Computed values

Q: What does PET-OMAD-S (machine-learned potential) give for zinc-blende ZnS (space group #216) ([111] axis strained uniaxially by -2.4%)?
A: The volume is 19.0 Å³ per atom.
In the lab, unstrained ZnS (F-43m) shows a volume of 19.84 Å³/atom (diffraction).

Task: estimate the r2SCAN+rVV10 result for beta-copper(I) azide.
Answer: volume 11.7 Å³ per atom

Q: What does AM05 give for 3C-silicon carbide (pressure: 5 GPa)?
A: The volume is 10.1 Å³ per atom.
In experiments on SiC (F-43m) at ambient pressure, the volume is 10.35 Å³/atom (diffraction).

Task: estimate the PET-OMAD-S+D3(BJ) (machine-learned potential) result for wurtzite germanium carbide (space group #186) (pressure: 3 GPa).
Answer: volume 11.5 Å³ per atom

Task: estimate the DFT (PBEsol) result for BaTiF6 (space group R-3m).
Answer: volume 14.1 Å³ per atom

Task: estimate the DFT (PBE) result for hexagonal close-packed lanthanum.
Answer: volume 39.5 Å³ per atom
Experimentally, La (Fm-3m) has a volume of 37.30 Å³/atom (diffraction).

Q: What does hybrid DFT (HSE06) give for aluminum arsenate (space group #63)?
A: The volume is 10.5 Å³ per atom.
As measured, AlAsO4 (P3121) has a volume of 13.63 Å³/atom (293 K, diffraction).

Q: What does DFT (r2SCAN) give for bismuth oxysulfide (space group #164)?
A: The volume is 18.5 Å³ per atom.

Task: estimate the r2SCAN+D4 result for (PCl4)(Cl2)(BrCl2) (space group #1).
Answer: volume 31.8 Å³ per atom

Q: What does MACE-MPA-0 (machine-learned potential) give for Cu6PdRhN2 (space group #123) (superlattice with 2/2 periodicity)?
A: The volume is 11.6 Å³ per atom.

Task: estimate the DFT (r2SCAN) result for LiPt2Cu (space group #187).
Answer: volume 13.7 Å³ per atom

Task: estimate the DFT (r2SCAN) result for cesium hexafluoroscandate (space group #167).
Answer: volume 23.5 Å³ per atom

Q: What does SevenNet-0 (machine-learned potential) give for NaNCO (space group #160) ((0001) plane strained biaxially by -1%)?
A: The volume is 14.5 Å³ per atom.
Experiment gives unstrained NaNCO (R3m) a volume of 13.93 Å³/atom (diffraction).

Task: estimate the DFT (r2SCAN) result for sodium tetrafluoroaluminate (space group #14).
Answer: volume 11.4 Å³ per atom
Measurements on NaAlF4 (Cmcm) find a volume of 11.86 Å³/atom (293 K, diffraction).

Task: estimate the DFT (PBEsol) result for LaNi2ZnAl4 (space group Immm).
Answer: volume 16.6 Å³ per atom

Task: estimate the r2SCAN+rVV10 result for Y2Tc3NiP4 (space group #115).
Answer: volume 15.6 Å³ per atom